DFT results

compound & space group & system & lab value & theory & remark & result \\
\hline
Y2PtCu3 intermetallic & Pmm2 & - & - & r2SCAN & - & bulk modulus 98 GPa \\
LaPtCuGa5 intermetallic & Imm2 & - & - & r2SCAN & - & interband ε2 (0.5 eV) 91; interband ε2 (0.75 eV) 48; interband ε2 (1 eV) 34; interband ε2 (1.25 eV) 34; interband ε2 (1.5 eV) 30; interband ε2 (2 eV) 27 \\
Y2NiGa intermetallic & P4/mmm & - & - & PBEsol & - & resistivity times mean free path, ρλ (in the basal plane) 14.13 10⁻¹⁶ Ω m²; resistivity times mean free path, ρλ (along c) 21.72 10⁻¹⁶ Ω m²; Poisson's ratio (Hill average) 0.303; longitudinal speed of sound in a polycrystal 4.542 km/s; transverse speed of sound in a polycrystal 2.414 km/s; elastic Debye temperature 294.4 K \\
I4/mmm Ca4Bi2O(001) on I-4 ZnAl2Se4(100) & - & - & - & r2SCAN+rVV10 with HSE06 band edges & - & valence offset (film less substrate) 3.32 eV; conduction offset (film less substrate) 1.01 eV \\
Fm-3m MgS(100) on R-3m TlBiS2(10-11), fit 2 & - & - & - & r2SCAN+rVV10 with HSE06 band edges & - & valence offset (film less substrate) -0.811 eV; conduction offset (film less substrate) 2.63 eV \\
CsMnBr2Cl & P4/mmm & - & - & r2SCAN+U+rVV10 & - & electrons per atom (filled shells, Cl 3p) 5.7; band centre from the valence band top (filled shells, Cl 3p) -1.81 eV \\
VS2F5 & P1 & - & - & r2SCAN+U+rVV10 & - & largest spin moment within a sphere 0.77 μB \\
MnCo4Al5 intermetallic & P4/mmm & (110) facet, film thickness 8.0 Å & - & r2SCAN & - & net magnetic moment 0.53 μB per atom \\
α-cesium antimony chloride & P-3m1 & - & - & r2SCAN+rVV10 & - & band centre from the valence band top (filled shells, Cl 3p) -2.99 eV \\
Ag2MgSnS4 & I-4 & F on S's site & - & r2SCAN with HSE06 band edges & - & unpaired electrons (charge +1) 0.00; unpaired electrons (charge 0) 1; unpaired electrons (charge -1) 0.00 \\
MgCu4In & F-43m & - & - & r2SCAN & - & bulk modulus 114 GPa \\
KTi2SbO6 & C2/c & - & - & r2SCAN & - & energy above hull 76 meV/atom; cohesive energy 5.61 eV/atom; density 3.56 g/cm³; formation energy with spin-orbit coupling -2.621 eV/atom \\
MgHfZrCu & P4mm & - & - & r2SCAN & - & states at the Fermi level 0.37 per eV per atom \\
LaAuAl intermetallic & Pnma & (101) facet, top layer La, then LaAu & - & r2SCAN & - & work function 2.57 eV \\
Sr5PdPt intermetallic & P21/m & - & - & r2SCAN & - & volume 38.2 Å³ per atom \\
cobalt scandium iridium oxide CoSc2IrO8 & Cmmm & T/K = 600 & - & r2SCAN+U & - & frequency below which heat is carried (50%) 81 cm-1; frequency below which heat is carried (90%) 270 cm-1 \\
Na3AsBr6 & P21/c & - & - & r2SCAN + SOC & - & valence spin splitting 0.00 meV; valence spin splitting coefficient α 0.00 eV Å; conduction spin splitting 0.00 meV; conduction spin splitting coefficient α 0.00 eV Å \\
Rh5Ge3 & Pbam & (010) surface, ending in Rh over Ge & - & r2SCAN & - & work function 4.45 eV \\
quaternary Heusler MnCoNiSn & F-43m & +1% biaxial strain in the (001) plane, other dimensions held & unstrained MnCoNiSn (F-43m): saturation moment per atom = 1.2 μB (5 K, magnetisation isotherm to 50 kOe) & HISS & - & net magnetic moment 1.54 μB per atom \\
Fe3GeC & C2/c & - & - & r2SCAN & - & theoretical band gap 0.00 eV \\
rubidium trisulfide (Rb2S3) & Cmc21 & - & - & r2SCAN+rVV10 and r2SCAN & signs depend on the cell's orientation & piezoelectric strain coefficient (d15) -0.7 pC/N; piezoelectric strain coefficient (d24) -4.4 pC/N; piezoelectric strain coefficient (d31) 8.9 pC/N; piezoelectric strain coefficient (d32) -4.7 pC/N; piezoelectric strain coefficient (d33) -3.4 pC/N \\
Nb3WFe2 intermetallic & P4/mmm & collinear AFM, moments changing sign from one (110) plane to the next & - & MVS & - & net magnetic moment 0.00 μB per atom \\
FeAsP & Pmn21 & - & - & r2SCAN shifted to the HSE06 gap & - & refractive index at long wavelengths 4.01; electronic permittivity 16.1; refractive index at 589 nm 4.87; birefringence at long wavelengths 0.261; birefringence at 589 nm 0.867; onset of direct absorption at 1 per μm 1.73 eV \\
PtSO4 & P42/m & electrons & - & r2SCAN + SOC & The electrons are so heavy that they may hop rather than move in bands, which the calculation assumes & highest power factor over relaxation time (300 K) 9.4 ×10¹⁰ W/(m K² s); highest power factor over relaxation time (600 K) 12 ×10¹⁰ W/(m K² s); highest power factor over relaxation time (900 K) 11 ×10¹⁰ W/(m K² s) \\
barium strontium bismuth oxide BaSr3Bi2O & I4mm & - & - & r2SCAN+rVV10 & - & shear modulus 25.5 GPa; Young's modulus 62.6 GPa; Poisson ratio 0.23; density 6.07 g/cm³; hydrostatic bulk modulus 37.7 GPa; universal anisotropy index 0.35 \\
tetragonal PbTiO3 (100) with a hexagonal NbB2 (10-11) overlayer & - & - & - & r2SCAN+rVV10 & - & shortest distance across 1.45 Å; interface dipole 0.482 eV \\
HfO2 with a largely disordered Be3Ta metal gate, with 4.5 interfacial O atoms per nm² & - & - & - & r2SCAN & a learned potential made the glass & work function of the parted electrode 4.145 eV \\
barium bismuth fluoride Ba2BiF8 & Imm2 & - & - & r2SCAN & - & bulk over shear modulus 2.25; longitudinal sound speed 3.73 km/s; transverse sound speed 1.97 km/s; mean sound speed 2.20 km/s; Debye temperature 264 K; minimum lattice thermal conductivity 0.69 W/(m K) \\
ytterbium copper germanide Yb2CuGe6 & C2/m & - & - & r2SCAN & - & states at the Fermi level per eV per atom of its element (Yb 5d) 0.38; states at the Fermi level per eV per atom of its element (Yb 4f) 1.21; states at the Fermi level per eV per atom of its element (Cu 3d) 0.12; states at the Fermi level per eV per atom of its element (Ge 4s) 0.025; states at the Fermi level per eV per atom of its element (Ge 4p) 0.23 \\
potassium mercury fluoride K2Hg2F7 & Cmmm & - & - & r2SCAN & - & sizes of spin moments (with spin-orbit coupling, Hg) 0.14 μB; net spin moment (with spin-orbit coupling) 0.87 μB per formula unit \\
barium gallium tin germanide Ba3Ga2SnGe & Imm2 & - & - & r2SCAN & - & states at the Fermi level per eV per atom of its element (Ge 4p) 0.15 \\
gallium(III) nitride (GaN) & - & (B_Ga + B_Ga) complex & - & r2SCAN & - & lowest energy found relative to the nearest pair (charge 0, 4.5 Å apart) -0.28 eV \\